r2SCAN shifted to the HSE06 gap run on CaO6SnW (#163) finished: refractive index at long wavelengths = 2.03, electronic permittivity = 4.13, refractive index at 589 nm = 2.09, birefringence at long wavelengths = 0.130, birefringence at 589 nm = 0.144, Abbe number = 23
hybrid DFT (HSE06) run on AgIn2MnTe4 (#121), under biaxial strain of -1.5% in the (001) plane finished: net magnetic moment = 0.52 μB/atom
DFT (r2SCAN) run on PdAl4Si (R-3m) finished: bulk modulus = 99 GPa
hybrid DFT (HSE06) run on Mg2HgZnTe4 (Pmm2) finished: lowest optical phonon at the zone centre (negative if imaginary) = 28.75 cm⁻¹
GW (G0W0@r2SCAN) run on Ca3O8V2 (#12) finished: theoretical least direct gap = 6.06 eV, quasiparticle weight at valence top = 0.75, quasiparticle weight at conduction bottom = 0.76; vs expt.: Ca3O8V2 (R3c): optical gap = 3.55 eV (powder, UV-vis diffuse reflectance onset)
r2SCAN+rVV10 run on C14H12N2O3 (P-1) finished: theoretical band gap = 2.97 eV
hybrid DFT (HSE06) run on Ag3BiTe4 (#121) finished: lowest optical phonon at the zone centre (negative if imaginary) = 25.73 cm⁻¹
DFT (r2SCAN) run on LaCu3Ru4O12 (Im-3) finished: theoretical band gap = 0.00 eV
DFT (r2SCAN) run on MgAgAu4 (C2/m) finished: volume = 17.4 Å³/atom
r2SCAN shifted to the HSE06 gap run on GeMn4S8 (#22) finished: refractive index at 589 nm (along a) = 3.39, refractive index at 589 nm (along b) = 3.42, refractive index at 589 nm (along c) = 2.64
r2SCAN+rVV10 with HSE06 band edges run on BiI5Sr4 (#12), I-on-Bi antisite (IBi), under the most favorable growth conditions for the defect (remark: further charges may be stable) finished: formation energy with Fermi level in mid gap = -0.11 eV
PET-OMat-S (machine-learned potential) run on Mn2NiPt9 (#164) finished: lowest optical phonon at the zone centre (negative if imaginary) = 64.79 cm⁻¹
DFT (r2SCAN) run on alpha-CdO4S finished: nearest neighbours (S–O) = 1.47 Å, nearest neighbours (Cd–O) = 2.24 Å
DFT (r2SCAN) run on Al2BaO6Ti (#14), P = 2.5 GPa finished: volume = 12.3 Å³/atom
DFT (r2SCAN) run on Hf6GeSb2 (P-62m) finished: nearest neighbours (Hf–Ge) = 2.67 Å, nearest neighbours (Hf–Sb) = 2.88 Å
hybrid DFT (HSE06) run on RbBS2 (R-3c), (10-10) surface, 7.6 Å film finished: theoretical band gap = 3.80 eV